First-principles data

Formula; Symmetry; Case; Method; Remark; Result; measured
Ta5Mo2; R-3m; -; PBEsol+DMFT; -; Sommerfeld coefficient γ 16.541 mJ/(mol K²); -
hexagonal Ta2MnFe3; P63/mmc; -; r2SCAN; -; "ΔE_hull 26 meV/atom; E_coh per atom 5.60 eV/atom; D(E_F) 0.76 per eV per atom; bare electronic specific heat coefficient γ 10.68 mJ/(mol K²); D_calc 11.97 g/cm^3; ΔH_f (incl. SOC) -0.085 eV/atom"; -
tetragonal TmFe2B2; I4/mmm; -; r2SCAN; -; "ΔE_hull 39 meV/atom; D(E_F) 0.30 per eV per atom; bare electronic specific heat coefficient γ 3.55 mJ/(mol K²); D_calc 8.97 g/cm^3; μ_net without 4f moments 3.26 μB per formula unit"; -
CuZnP2O7; P-1; -; r2SCAN; -; "Cv (T = 50 K) 28 J/(mol K); Cv (T = 100 K) 75 J/(mol K); Cv (T = 200 K) 141 J/(mol K); Cv (T = 298 K) 180 J/(mol K); Cv (T = 600 K) 238 J/(mol K); Cv (T = 1000 K) 258 J/(mol K)"; -
tetragonal Ta6MnRu; I4/mmm; -; r2SCAN; -; "ΔE_hull 43 meV/atom; E_coh per atom 7.32 eV/atom; D(E_F) 0.49 per eV per atom; bare electronic specific heat coefficient γ 9.20 mJ/(mol K²); D_calc 15.63 g/cm^3; ΔH_f (incl. SOC) -0.172 eV/atom"; -
A15 Nb3Pt; Pm-3n; -; PBEsol; -; "directionally averaged linear coefficient of thermal expansion (CTE) at room temperature 6.413 ×10⁻⁶ K⁻¹; Grüneisen coefficient at a temperature of 300 K 1.789; molar heat capacity at constant pressure and 300 K 99.28 J/(mol K); absolute entropy at 298.15 K 143.68 J/(mol K)"; -
trigonal Ni3AlO6; P-3m1; -; r2SCAN+U; -; "ΔE_hull 82 meV/atom; D(E_F) 0.19 per eV per atom; bare electronic specific heat coefficient γ 4.5 mJ/(mol K²); D_calc 5.02 g/cm^3"; -
tetragonal SrAu2ZnGa; I-4m2; -; r2SCAN; -; "ΔE_hull 8 meV/atom; E_coh per atom 3.18 eV/atom; D(E_F) 0.44 per eV per atom; bare electronic specific heat coefficient γ 5.20 mJ/(mol K²); D_calc 9.50 g/cm^3; ΔH_f (incl. SOC) -0.608 eV/atom"; -
Ca4Ag3Ga; Pmm2; -; r2SCAN; -; "ΔE_hull 23 meV/atom; E_coh per atom 2.81 eV/atom; D(E_F) 0.65 per eV per atom; bare electronic specific heat coefficient γ 12.24 mJ/(mol K²); D_calc 4.33 g/cm^3"; -
Ag3Sn with copper occupying 4 out of 18 silver sites and indium occupying 2 out of 6 tin sites; -; -; r2SCAN; -; "relative formation volume -6.01 %; energy of formation ΔE_f 0.0117 eV/atom; formation energy relative to competing phases 0.0442 eV/atom"; -
non-crystalline La2O3-TiO2-SiO2 (36.1 mol% La2O3 and 19 mol% SiO2, balance TiO2); -; -; r2SCAN+rVV10; a learned potential made the glass; "S_vib(300 K) 2.56 k_B per atom; vibrational zero-point energy 67.2 meV/atom"; -
rhombohedral Ce3Nd4PmN8; R-3m; -; r2SCAN; -; "ΔE_hull 1 meV/atom; D(E_F) 0.49 per eV per atom; bare electronic specific heat coefficient γ 18.4 mJ/(mol K²); D_calc 7.80 g/cm^3; net magnetic moment excluding the Nd and Pm 4f moments 0.00 μB per formula unit"; -
hexagonal Th2CuSi3; P-6m2; -; r2SCAN; -; "ΔE_hull 12 meV/atom; E_coh per atom 5.68 eV/atom; D(E_F) 0.37 per eV per atom; bare electronic specific heat coefficient γ 5.22 mJ/(mol K²); D_calc 8.39 g/cm^3; ΔH_f (incl. SOC) -0.725 eV/atom"; -
V2Te3; C2/m; -; PBEsol+DMFT; -; Sommerfeld coefficient γ 11.205 mJ/(mol K²); -
Sc3RhIr2Ge3; Amm2; -; PBEsol+DMFT; -; Sommerfeld coefficient γ 7.632 mJ/(mol K²); -
monoclinic Rb3BAs2; C2/c; -; r2SCAN+rVV10; -; "Cv (T = 50 K) 84.0 J/(mol K); Cv (T = 100 K) 111.6 J/(mol K); Cv (T = 200 K) 130.2 J/(mol K); Cv (T = 298 K) 136.8 J/(mol K); Cv (T = 600 K) 145.2 J/(mol K); Cv (T = 1000 K) 147.6 J/(mol K)"; -
hexagonal Nb2V3Rh; P63/mmc; -; r2SCAN; -; "ΔE_hull 0.0 meV/atom; E_coh per atom 5.64 eV/atom; D(E_F) 0.93 per eV per atom; bare electronic specific heat coefficient γ 13.20 mJ/(mol K²); D_calc 8.08 g/cm^3"; -
Ag2Br4Cl; C2/m; -; r2SCAN+rVV10; -; "ΔE_hull 37 meV/atom; E_coh per atom 2.23 eV/atom; D(E_F) 0.26 per eV per atom; bare electronic specific heat coefficient γ 4.34 mJ/(mol K²); D_calc 4.91 g/cm^3"; -
rhombohedral Hf3Mn7Fe2; R-3m; -; r2SCAN; -; "ΔE_hull 128 meV/atom; E_coh per atom 4.28 eV/atom; D(E_F) 0.70 per eV per atom; bare electronic specific heat coefficient γ 19.7 mJ/(mol K²); D_calc 9.66 g/cm^3; ΔH_f (incl. SOC) -0.034 eV/atom"; -
monoclinic scandium aluminate (ScAlO3); P21/m; -; r2SCAN; -; "wavenumber of the lowest-lying optical phonon at the Brillouin zone centre (negative if imaginary) 124.3 cm^-1; directionally averaged linear coefficient of thermal expansion (CTE) at room temperature 4.467 ×10⁻⁶ K⁻¹; Grüneisen coefficient at a temperature of 300 K 0.892; molar heat capacity at constant pressure and 300 K 86.55 J/(mol K); absolute entropy at 298.15 K 69.15 J/(mol K)"; ScAlO3 (Pnma): linear thermal expansion coefficient 9 10⁻⁶/K (283 to 1373 K, high-temperature X-ray powder diffraction)
monoclinic Ba2CuZn2; C2/m; -; r2SCAN; -; "ΔE_hull 51 meV/atom; E_coh per atom 2.30 eV/atom; D(E_F) 0.72 per eV per atom; bare electronic specific heat coefficient γ 8.45 mJ/(mol K²); D_calc 5.18 g/cm^3"; -
monoclinic ScZr6Ti2; C2/c; -; r2SCAN; -; "ΔE_hull 114 meV/atom; E_coh per atom 5.18 eV/atom; D(E_F) 1.10 per eV per atom; bare electronic specific heat coefficient γ 23.31 mJ/(mol K²); D_calc 5.70 g/cm^3"; -
cubic NbPt2; Fd-3m; on the lattice of NbCo2; PBEsol+DMFT; -; Sommerfeld coefficient γ 5.814 mJ/(mol K²); -
triclinic Li4WO5; P-1; -; r2SCAN; -; "vibrational entropy at 50 K 8 J/(mol K); vibrational entropy at 100 K 31 J/(mol K); vibrational entropy at 200 K 98 J/(mol K); vibrational entropy at 298 K 163 J/(mol K); vibrational entropy at 600 K 310 J/(mol K); vibrational entropy at 1000 K 431 J/(mol K)"; -
non-crystalline W0.5Ta0.1B0.4; -; -; r2SCAN; a learned potential made the glass; "total DOS at the Fermi level 0.39 per eV per atom; bare linear-in-T coefficient of the electronic specific heat 1.12 ×10⁻⁴ k_B/K per atom"; -
La3Pt8Cu; R3m; -; r2SCAN; -; "ΔE_hull 37 meV/atom; E_coh per atom 6.06 eV/atom; D(E_F) 0.56 per eV per atom; bare electronic specific heat coefficient γ 15.7 mJ/(mol K²); D_calc 14.69 g/cm^3; ΔH_f (incl. SOC) -0.936 eV/atom"; -
BaCaSn; Pnma; -; r2SCAN; -; "vibrational entropy at 50 K 25.8 J/(mol K); vibrational entropy at 100 K 61.8 J/(mol K); vibrational entropy at 200 K 108.6 J/(mol K); vibrational entropy at 298 K 137.4 J/(mol K); vibrational entropy at 600 K 189.0 J/(mol K); vibrational entropy at 1000 K 227.1 J/(mol K)"; -
Na2CuSbS3; P21/c; -; r2SCAN; -; "vibrational entropy at 50 K 32.9 J/(mol K); vibrational entropy at 100 K 92.4 J/(mol K); vibrational entropy at 200 K 185.5 J/(mol K); vibrational entropy at 298 K 248.5 J/(mol K); vibrational entropy at 600 K 366.1 J/(mol K); vibrational entropy at 1000 K 454.3 J/(mol K)"; -
cubic ScRhCoIn (110) surface; F-43m; 4.4 Å film; PBEsol+DMFT; -; Sommerfeld coefficient γ 12.224 mJ/(mol K²); -
tetragonal PrNiSi; P4/nmm; -; PBEsol+DMFT; -; Sommerfeld coefficient γ 7.167 mJ/(mol K²); -
monoclinic Pd2Pt2Au3; C2/m; -; r2SCAN; -; "ΔE_hull 45 meV/atom; E_coh per atom 4.29 eV/atom; D(E_F) 0.67 per eV per atom; bare electronic specific heat coefficient γ 10.99 mJ/(mol K²); D_calc 17.62 g/cm^3; ΔH_f (incl. SOC) -0.042 eV/atom"; -
tetragonal SrPdPtGe2; I-4m2; -; r2SCAN; -; "ΔE_hull 35 meV/atom; E_coh per atom 4.64 eV/atom; D(E_F) 0.52 per eV per atom; bare electronic specific heat coefficient γ 6.10 mJ/(mol K²); D_calc 8.88 g/cm^3; ΔH_f (incl. SOC) -0.761 eV/atom"; -